DFT results

* ε-ZrH2, uniaxially strained by -2.4% along [100]: PBEsol cell volume per atom 8.9 Å³/atom [measured: unstrained ZrH2 (I4/mmm): volume = 9.09 Å³/atom (diffraction)]